First-principles data

At the r²SCAN+rVV10 level, La4P2SeCl (space group No. 10) shows an EFG tensor eigenvalue V_zz for Se of 2.28 ×10²¹ V/m², an EFG asymmetry (Se) of 0.95, an EFG tensor eigenvalue V_zz for Cl of 0.48 ×10²¹ V/m², an EFG asymmetry (Cl) of 0.29, an absolute value of the nuclear quadrupole coupling constant of chlorine of 0.946 MHz and a frequency of the uppermost Cl NQR line of 0.480 MHz.

At the perturbation theory (r²SCAN) level, 2H-SnS2 (space group P-3m1) shows an ε_∞ (AMSET input) of 6.7.

At the DFT-r2SCAN level, Hf3ZrN2 (space group C2/m) shows a density of electronic states at ε_F of 0.73 per eV per atom.

At the DFT-HSE06 level, Ba2YAgO4 (space group No. 123) shows a theoretical min. direct gap of 3.25 eV and a bandgap calculated with spin–orbit coupling (SOC) of 3.12 eV.

At the DFT-HSE06 level, β-anhydrous magnesium sulfate(021) (0.5 O (out of MgSO2) termination above a half layer of O, a half layer of O, MgSO1.5 (out of MgSO2) and O, from the bulk band edges) shows a surface ionization energy of 9.19 eV.

At the r²SCAN+rVV10 level, SrCu (space group P63/mmc) shows an absorption cross section per particle volume (C_abs/V) for a small sphere immersed in water, 400 to 700 nm of 44 μm²/μm³ and an absorption cross section per particle volume (C_abs/V) for a small sphere immersed in water, 700 to 1350 nm of 7.6 μm²/μm³.

At the DFT-r2SCAN level, Cu2ZnGeSe2S2 (space group No. 31) shows a square root of the per-axis mean-square displacement (MSD) of Cu at 298 K of 0.121 Å, a square root of the per-axis mean-square displacement (MSD) of Zn at 298 K of 0.109 Å, a square root of the per-axis mean-square displacement (MSD) of Ge at 298 K of 0.087 Å, a square root of the per-axis mean-square displacement (MSD) of Se at 298 K of 0.092 Å and a square root of the per-axis mean-square displacement (MSD) of S at 298 K of 0.093 Å.

According to r²SCAN+rVV10, a Nb atom occupying a Ta lattice site in C15 TaV2 (substitution level 1/8) has a DOS within ~0.4 eV of E_F of 1.344 states/eV per atom.

According to DFT-r2SCAN, a random alloy of Hf2Si0.75Ni0.25 (space group I4/mcm) has an enthalpy of formation of -0.64 eV per atom.

At the evGW0@r²SCAN level, tetragonal AISe (+2.4% axial strain along [001] at fixed cross-section) shows a theoretical E_g (direct) of 0.701 eV and a 50th-percentile optical transition energy of 4.579 eV. As measured, unstrained AgInSe2 (I-42d) has a band gap of 1.18 eV.

At the DFT-r2SCAN level, La2Ni4AlSi (space group P-3m1) shows a R(450 nm) of 49 %, a R(550 nm) of 52 %, a R(633 nm) of 56 % and a R(650 nm) of 56 %.

According to DFT-r2SCAN, V3NiPt4 (space group Pmmm) has a density of electronic states at ε_F of 0.78 per eV per atom.

According to DFT-r2SCAN, Ba2InPuO6 (space group No. 2) has a hole effective mass at 5° from the c axis of 2.9 mₑ, a hole effective mass at 10° from the normal to the ac plane of 3.2 mₑ and a hole effective mass at 11° from the normal to the bc plane of 7.7 mₑ.

At the DFT-HSE06 level, Sc2Co3Ga (space group No. 166) (-0.5% strain applied along the [1-100] axis) (remark: without LO-TO splitting) shows a maximum zone-center phonon frequency (no LO-TO splitting) of 365 cm⁻¹.

According to r²SCAN+rVV10 with HSE06 band edges, antisite S on the Cd sublattice in wurtzite cadmium(II) sulfide (under the most favorable growth conditions for the defect) has a defect formation energy at the valence band maximum (q = +3) of 1.58 eV, a defect formation energy at the valence band maximum (q = +2) of 1.27 eV, a defect formation energy at the valence band maximum (q = +1) of 1.38 eV, a defect formation energy at the valence band maximum (q = 0) of 2.06 eV, a defect formation energy at the valence band maximum (q = -1) of 3.88 eV and a defect formation energy at the valence band maximum (q = -2) of 5.74 eV.

According to r²SCAN+rVV10 with HSE06 band edges, hexagonal MoTe2 (0001) grown on B3 AlSb (110) has a VBO (film − the substrate) of -0.02 eV and a CBO (film − the substrate) of -0.37 eV.

According to DFT-PBEsol, Ca2PtAu (space group P4/mmm) has an elastic stiffness constant C33 of 93.02 GPa, an elastic stiffness constant C44 of 34.51 GPa, a Poisson's ratio (Voigt–Reuss–Hill average) of 0.309, a polycrystalline longitudinal sound velocity of 3.400 km/s, a transverse elastic wave velocity in the polycrystal of 1.787 km/s and a Debye temperature from elastic constants of 213.9 K.

According to DFT-r2SCAN, Y4Pd12P (space group No. 229) has a first-neighbor distance r(Pd–P) of 2.30 Å, a nearest-neighbour spacing d(Pd–Pd) of 2.81 Å and a first-neighbor distance r(Y–Pd) of 2.95 Å.

At the Boltzmann equation in r²SCAN level, BaFe2OS2 (space group Pmmn) (remark: without scattering by spins) shows a lattice thermal conductivity anisotropy ratio κ_max/κ_min at room temperature (BTE, r2SCAN) of 1.59, a minimum principal component of κ_ph(300 K) from the BTE at the r²SCAN level of 3.48 W/m-K and an average lattice thermal conductivity at room temperature (r2SCAN) of 4.33 W/m-K.

According to DFT-r2SCAN, TaRuPt4 (space group No. 216) (in the TaRuNi4 lattice) has a lowest optical phonon frequency at Γ (imaginary shown as negative) of -118.5 cm⁻¹.

According to DFT-r2SCAN, FeAl6(201) (space group No. 63) (non-spin-polarized) has a surface energy of 1.35 J m-2.

According to PBEsol0, inverse perovskite Sr3GeO (space group No. 62) (-2.4% strain applied along the [010] axis) (remark: doubtful: the k-mesh, or the interpolation on it, may be too coarse) has a theoretical E_g (direct) of 1.309 eV.

At the SCAN0 level, lithium potassium sulphate (KLiSO4) (space group No. 216) shows a theoretical E_g (direct) of 7.604 eV.

According to r²SCAN+rVV10 with HSE06 band edges, rhombohedral CuRhO2 (01-12) grown on tetragonal SnO2 (101), lattice match 2 has a VBO (film − the substrate) of 1.52 eV and a CBO (film − the substrate) of 0.958 eV.

According to DFT-r2SCAN, ScZr4Ru5 (space group P4/mmm) has a R(450 nm) of 47 %, a R(550 nm) of 47 %, a R(633 nm) of 54 % and a R(650 nm) of 55 %.

At the r²SCAN+rVV10+SOC level, C2HgN2S2 (space group No. 12) (external pressure of 2 GPa) shows a theoretical E_g (direct) of 2.682 eV.

According to DFT-r2SCAN, BiZnIn2O6 (space group No. 146) has an EFG tensor eigenvalue V_zz for Bi of 11.7 ×10²¹ V/m², an EFG asymmetry (Bi) of 0.01, an absolute value of the nuclear quadrupole coupling constant of bismuth of 120 MHz, a frequency of the uppermost Bi NQR line of 19.9 MHz, an EFG tensor eigenvalue V_zz for Zn of 2.50 ×10²¹ V/m² and an EFG asymmetry (Zn) of 0.02.

According to r²SCAN+rVV10 with HSE06 band edges, Cmcm SrSn(010) on P42/mnm MgF2(100) (remark: this method failed a lab check: a barrier's change between two metals on one substrate) has an electron barrier height of 1.12 eV and a hole barrier height of 8.51 eV.

According to DFT-r2SCAN, ZrIrSb (space group No. 216) has a C11 of 260 GPa, a C12 of 114 GPa and a C44 of 79.5 GPa.

At the DFT-PBEsol level, chalcopyrite copper thiogallate (+0.75% equibiaxial strain in (001)) shows an average volume per atom of 18.4 Å3/atom. In experiments on unstrained CuGaS2 (I-42d), the volume is 18.75 Å³/atom (diffraction).

At the DFT-r2SCAN level, TiPt6Zn5 (space group No. 12) shows a mean Ti Bader volume of 8.8 Å3, a mean Pt Bader volume of 18.6 Å3 and a mean Zn Bader volume of 10.4 Å3.

According to r²SCAN+rVV10 shifted to the HSE06 gap, TlMnNpSe3 (space group No. 11) has a static refractive index n(0) of 2.70, a high-frequency relative permittivity of 7.29, a n(589 nm) of 2.79, a long-wavelength refractive-index anisotropy of 0.300, a birefringence at 589 nm of 1.070 and a photon energy at which the direct absorption coefficient reaches 1 μm⁻¹ of 1.84 eV.